First-principles data

With HSE06, we obtain for a neutral Cu monovacancy (V_Cu) (site 1 of 3) in AlInCu2O4 in No. 12 (32-atom cell) a theoretical max. energy gap near EF of 1.816 eV, a theoretical energy separation between the highest filled and lowest empty states of 0.091 eV, a total magnetic moment per cell of 1 Bohr magnetons and a maximum local spin moment of 0.380 Bohr magnetons.
Calculations on Ge substituting for Sb in Sr2ZnSb2 in Ibam (1 in 12) with HSE06 yield a theoretical max. energy gap near EF of 0.259 eV and a theoretical energy separation between the highest filled and lowest empty states of 0.000 eV.
In the lab, Hf3N4 (I-43d) shows a band gap of 2.05 eV (soft X-ray absorption and emission spectroscopy). With HSE06, we obtain for cubic hafnium(IV) nitride in No. 220 a theoretical max. energy gap near EF of 1.955 eV and a theoretical energy separation between the highest filled and lowest empty states of 1.955 eV.
Calculations on In2GaP2As in Cm with HSE06 yield a theoretical max. energy gap near EF of 1.201 eV and a theoretical energy separation between the highest filled and lowest empty states of 1.201 eV.